Computed values

When 2H-germanium carbide is calculated with GFN1-xTB (tight binding), the volume per atom is 12.4 Å^3/atom.

We ran PBEsol on ordered KBa0.5Sr0.5I3 (#146) (-1% biaxial strain in the (0001) plane) and found that its volume per atom is 48.2 Å^3/atom.

We ran r2SCAN+rVV10 on ordered AgInSe0.5S1.5 (#5) and found that its volume per atom is 25.0 Å^3/atom.

When Be2Zn3SSe4 (R3m) (at 6 GPa) is calculated with r2SCAN+rVV10, the volume per atom is 18.3 Å^3/atom.

We ran r²SCAN on LaNiAl6 (#123) and found that its volume per atom is 18.6 Å^3/atom.

When La2NiRhGe4 (Amm2) is calculated with r²SCAN, the volume per atom is 20.0 Å^3/atom.

When Mn5Ga2Si (#139) is calculated with r²SCAN, the volume per atom is 12.8 Å^3/atom.

We ran r2SCAN+rVV10 on Y4GaTe2Se (P2/m) and found that its volume per atom is 27.0 Å^3/atom.

We ran r2SCAN+rVV10 on Ac3OsBr3 (#11) and found that its volume per atom is 36.7 Å^3/atom.

We ran r2SCAN+rVV10 on La2InGe2 (P4/mbm) and found that its volume per atom is 26.1 Å^3/atom.

We ran PBEsol on ordered PtSe0.75S0.25 (#121) and found that its volume per atom is 20.5 Å^3/atom.

We ran SevenNet-0 (machine-learned potential) on Sb4O4TeS (#65) and found that its volume per atom is 17.8 Å^3/atom.

When Mg2RhCu2 (#166) is calculated with r²SCAN, the volume per atom is 14.3 Å^3/atom.

When Sr5N2Se2 (#12) (at 8 GPa) is calculated with HSE06, the volume per atom is 23.1 Å^3/atom.

When BiVO4 (Cmcm) is calculated with r²SCAN, the volume per atom is 16.0 Å^3/atom. In the lab, BiVO4 (Pbcn) shows a volume of 13.44 Å³/atom (diffraction).

When TlUBr6 (Cc) is calculated with r2SCAN+rVV10, the volume per atom is 37.3 Å^3/atom.

We ran r2SCAN+rVV10 on LaYHfSe5 (#14) and found that its volume per atom is 24.0 Å^3/atom.

When Na4Ca(CN2)3 (#229) is calculated with r²SCAN, the volume per atom is 13.3 Å^3/atom.

We ran r²SCAN on GeSi7 (Cm) (-0.8% biaxial strain in the (001) plane) and found that its volume per atom is 20.2 Å^3/atom.

We ran PET-OMat-S (machine-learned potential) on FeCo2Ni2Pt (Cm) (2 + 2 superlattice) and found that its volume per atom is 11.9 Å^3/atom.

We ran PBEsol on Nb3W2Mo (#10) (+2.25% uniaxial strain along [001]) and found that its volume per atom is 16.5 Å^3/atom.

When AsRhF6 (R-3) is calculated with PBEsol, the volume per atom is 13.2 Å^3/atom.

When Au8SF6 (#148) is calculated with r2SCAN+D4, the volume per atom is 16.0 Å^3/atom.

We ran r2SCAN+rVV10 on BaY2O2 (I4/mmm) and found that its volume per atom is 28.8 Å^3/atom.